Values from experiment

When C7H7N3O3 (Pmn21, 40 atoms per cell, 100 K, diffraction) is measured, the volume of the conventional unit cell is 401.5 Å³.

When Sc (Fm-3m, 4 atoms per cell, diffraction) is measured, the volume of the conventional unit cell is 93.64 Å³.

Researchers measured FeS2 (pyrite, Pa-3, Z = 4, natural mineral, XRD Rietveld) and found that its volume of the conventional unit cell is 157.5 Å³.

When Ce2S3 (Pnma, 20 atoms per cell, diffraction) is measured, the volume of the conventional unit cell is 485.3 Å³.

Researchers measured RbUSO6F (Pca21, Z = 12, diffraction) and found that its volume of the conventional unit cell is 1966 Å³.

When AgAuF6 (R-3, hexagonal axes, Z = 3) is measured, the volume of the conventional unit cell is 363.8 Å³.

When CeRhSb (Pnma, Z = 4) is measured, the volume of the conventional unit cell is 269.1 Å³.

Researchers measured SrGe (Cmcm, 8 atoms per cell) and found that its volume of the conventional unit cell is 227.7 Å³.

When FeBiO3 (R3c, hexagonal axes, Z = 6, 295 K, X-ray powder diffraction) is measured, the volume of the conventional unit cell is 372.5 Å³.

When K3UF7 (tetragonal, I41/a, 88 atoms per cell, slowly cooled from melt) is measured, the volume of the conventional unit cell is 1559 Å³.

Researchers measured Sr2Sn (Pnma, 12 atoms per cell, diffraction) and found that its volume of the conventional unit cell is 455.3 Å³.

When FeBiO3 (R3c, hexagonal axes, 30 atoms per cell, 10 K, diffraction) is measured, the volume of the conventional unit cell is 372 Å³.

When Ni2Al3 (hexagonal, P-3m1, 5 atoms per cell) is measured, the volume of the conventional unit cell is 69.14 Å³.

Researchers measured Ce6Mg23P (Fm-3m, 120 atoms per cell, 298 K, diffraction) and found that its volume of the conventional unit cell is 3082 Å³.

Researchers measured PbS (Fm-3m, 8 atoms per cell, diffraction) and found that its volume of the conventional unit cell is 209.2 Å³.

Researchers measured PbGe4O9 (P321, Z = 3, X-ray powder diffraction) and found that its volume of the conventional unit cell is 535.5 Å³.

When Ba3SiI2 (Fddd, 96 atoms per cell, diffraction) is measured, the volume of the conventional unit cell is 4176 Å³.

Researchers measured Al (Fm-3m, 4 atoms per cell) and found that its volume of the conventional unit cell is 65.94 Å³.

When Ti5TlSe8 (C2/m, 28 atoms per cell, diffraction) is measured, the volume of the conventional unit cell is 594.1 Å³.

When YRh2 (C15 (MgCu2 type), Fd-3m, 24 atoms per cell) is measured, the volume of the conventional unit cell is 420 Å³.

When PaO2 (face-centred cubic, Fm-3m, Z = 4) is measured, the volume of the conventional unit cell is 167.2 Å³.

Researchers measured Sr10Al2ClF25 (Fd-3m, 304 atoms per cell, diffraction) and found that its volume of the conventional unit cell is 4428 Å³.

When NdSi2Rh2 (I4/mmm, 10 atoms per cell, diffraction) is measured, the volume of the conventional unit cell is 165.9 Å³.

Researchers measured N2H6F2 (rhombohedral, R-3m, 30 atoms per cell, hexagonal axes) and found that its volume of the conventional unit cell is 244.2 Å³.

Researchers measured K5As2Au (P63/mmc, 16 atoms per cell, diffraction) and found that its volume of the conventional unit cell is 546.4 Å³.

Researchers measured Yb5Ga2Sb6 (Pbam, Z = 2, 296 K, diffraction) and found that its volume of the conventional unit cell is 733.3 Å³.

When Dy2TeO2 (I4/mmm, Z = 2, X-ray diffraction) is measured, the volume of the conventional unit cell is 190.9 Å³.

Researchers measured NaCrO2 (O3-type layered, R-3m, hexagonal axes, 12 atoms per cell, 300 K, hexagonal setting, synchrotron powder XRD) and found that its volume of the conventional unit cell is 122.2 Å³.

When BeTe (zincblende (B3), F-43m, 8 atoms per cell) is measured, the volume of the conventional unit cell is 173.7 Å³.

When Al2S3 (P61, Z = 6, single crystal, X-ray diffraction) is measured, the volume of the conventional unit cell is 637 Å³.

When KNbO3 (cubic, Pm-3m, Z = 1, 1180 K) is measured, the volume of the conventional unit cell is 65.55 Å³.

Researchers measured Sr3Fe2(ClO2)2 (I4/mmm, 22 atoms per cell) and found that its volume of the conventional unit cell is 364.2 Å³.